First-principles data

Task: estimate the PET-OMAD-S (machine-learned potential) result for Cu$_{2}$HgSnSe$_{2}$Te$_{2}$ (C2).
Answer: formation enthalpy -0.2 eV per atom

Task: estimate the r2SCAN result for La2IrCuAs2O2 (P-4m2) (remark: has imaginary modes).
Answer: most negative vibrational frequency of the lattice -26 cm-1 and maximum phonon frequency 499 cm-1

Task: estimate the r2SCAN+rVV10 result for Fm$\bar{3}$m potassium telluride (110) on a Pm$\bar{3}$m cesium lead chloride (110) substrate.
Answer: work of separation 0.579 J/m2, shortest interatomic distance across the interface 3.05 Å and interfacial dipole energy -0.530 eV

Q: What does r2SCAN give for InGaP2 (Pmn21) (remark: without LO-TO splitting)?
A: The ω$_{max}$(Γ) is 369 cm-1.
Experiment gives InGaP2 (alloy, F-43m) a highest zone-centre phonon of 372 cm⁻¹ (infrared transmission).

Q: What does HSE06 give for Ba$_{2}$Pt$_{3}$ (R$\bar{3}$m)?
A: The incompressibility is 62 GPa.

Q: What does r2SCAN give for RbPbIF$_{2}$ (Cmcm)?
A: The E above hull is 0.0 meV atom⁻¹, the cohesive energy of the solid is 3.55 eV per atom, the crystal density is 5.69 g/cm3 and the formation energy with SOC is -2.164 eV per atom.

Q: What does r2SCAN+rVV10 give for Y$_{7}$PBr$_{12}$ (R$\bar{3}$)?
A: The E above hull is 3 meV atom⁻¹, the cohesive energy of the solid is 4.55 eV per atom and the crystal density is 4.58 g/cm3.

Task: estimate the r2SCAN shifted to the HSE06 gap + SOC result for KNa$_{2}$BiBr$_{6}$ (R3).
Answer: refractive index n (λ → ∞) 1.94, ε$_{∞}$ 3.75, 589 nm refractive index 2.05, static electronic birefringence 0.005, birefringence (λ = 589 nm) 0.008 and Abbe no. 9.8

Q: What does PBEsol give for RbLuO2 (R-3m) (on the lattice of RbScO2)?
A: The lowest Γ-point phonon frequency excluding acoustic modes (imaginary reported as negative) is 85.20 cm-1, the one-third of the trace of the high-frequency dielectric tensor is 4.022, the orientationally averaged refractive index in the long-wavelength limit is 2.006 and the birefringence (n$_{e}$ − n$_{o}$) is -0.102.

Task: estimate the HSE06 + SOC result for holes in Zr3Ni4Bi2Sb2 (I-42m).
Answer: maximum power factor per unit relaxation time (PF/τ) at 300 K 8.7 ×10¹⁰ W/(m K² s), maximum power factor per unit relaxation time (PF/τ) at 600 K 18 ×10¹⁰ W/(m K² s) and maximum power factor per unit relaxation time (PF/τ) at 900 K 31 ×10¹⁰ W/(m K² s)

Q: What does r2SCAN+rVV10 give for P6$_{3}$/mmc neodymium(0001) on a Pm$\bar{3}$m NdZn(110) substrate?
A: The work of separation is 1.95 J/m2, the shortest interatomic distance across the interface is 2.98 Å and the work function of Nd minus that of NdZn is 0.05 eV.

Q: What does r2SCAN+rVV10 give for ErPuI$_{6}$ (R$\bar{3}$)?
A: The average QTAIM charge of Er is 1.92 e, the average QTAIM charge of Pu is 1.78 e and the average QTAIM charge of I is -0.62 e.